Formula & Symmetry & System & Functional & Remark & Result & experiment \\
\hline
ZnO & - & -0.8% isotropic strain within the (0001) plane & PET-MAD-S 1.6 (machine-learned potential) & - & volume 11.7 Å³/atom & unstrained ZnO (P63mc): volume = 11.90 Å³/atom (298 K, diffraction) \\
Ba$_{3}$SnSe$_{3}$S & R3m & - & r2SCAN meta-GGA & - & electron mass in the lightest direction 0.22 mₑ; electron mass in the heaviest direction 0.37 mₑ; density-of-states mass of the electrons 0.29 mₑ; electrons' distance to the next band at their edge 0.42 eV; electrons' least distance to the next band, among the states near their edge 0.36 eV; hole mass in the lightest direction 0.30 mₑ & - \\
B2 RuGa & Pm-3m & at 3 GPa & r2SCAN meta-GGA & - & electron-phonon coupling constant λ 0.447; electrons' mean free path at 300 K 6.378 nm & - \\
MnAl$_{2}$O$_{4}$ spinel & - & - & DFT (PBE) & - & largest atomic moment 3.87 μB; magnetisation 0.00 T; lead of parallel spins over the best other order -52 meV per magnetic atom & ordered moment = 3.3 μB (spinel, for Mn, neutron diffraction) \\
EuReB$_{4}$ & Cmmm & - & r2SCAN meta-GGA & - & density 9.88 g/cm³; cohesive energy 6.22 eV/atom; states at Fermi level 0.38 per eV per atom & - \\
Na$_{2}$Au$_{3}$TlAs$_{2}$ & R$\bar{3}$m & - & r2SCAN meta-GGA & - & density 8.71 g/cm³; cohesive energy 2.87 eV/atom; states at Fermi level 0.03 per eV per atom & - \\
cubic SrCl$_{2}$ & - & 3 GPa & DFT (PBEsol) & - & lattice constant a 6.761 Å; density 3.407 g/cm³; mean distance to the nearest neighbour 2.928 Å; shortest distance from Sr to its first shell of neighbours 2.928 Å; longest distance from Sr to its first shell of neighbours 2.928 Å; change in volume -6.496 % & SrCl2 (C1 (fluorite or antifluorite type), Fm-3m) at ambient pressure: a = 6.98 Å; SrCl2 (fluorite, Fm-3m) at ambient pressure: density = 3.052 g/cm³ (300 K, X-ray) \\
HfPtSi & F$\bar{4}$3m & +1.2% isotropic strain within the (001) plane & PBEsol on HSE06 bands + SOC & - & electron mobility at 300 K (mean over directions) 55.01 cm²/(V s); electron mobility at 300 K (in the strained plane, on average) 62.02 cm²/(V s); electron mobility at 300 K (normal to the strained plane) 40.99 cm²/(V s); hole mobility at 300 K (mean over directions) 175.6 cm²/(V s); hole mobility at 300 K (in the strained plane, on average) 167.3 cm²/(V s); hole mobility at 300 K (normal to the strained plane) 192.3 cm²/(V s) & - \\
BaCu$_{2}$SnTe$_{4}$ & Ama2 & - & r²SCAN+rVV10 & - & volume 31.5 Å³/atom & - \\
PbPrCl$_{5}$ & P$\bar{6}$m2 & - & r²SCAN+rVV10 & 4f moments left out & net moment 0.00 μB/atom & - \\
NaCuCdS$_{2}$ & P3m1 & - & r²SCAN, of the electrons alone & - & refractive index 2.467; birefringence 0.375 & - \\
KNbO$_{2}$ & P6$_{3}$/mmc & - & DFT (PBEsol) & - & elastic constant C13 56.80 GPa; elastic constant C33 298.4 GPa; elastic constant C44 74.84 GPa; Poisson's ratio (Hill average) 0.238; longitudinal speed of sound in a polycrystal 7.180 km/s; transverse speed of sound in a polycrystal 4.210 km/s & - \\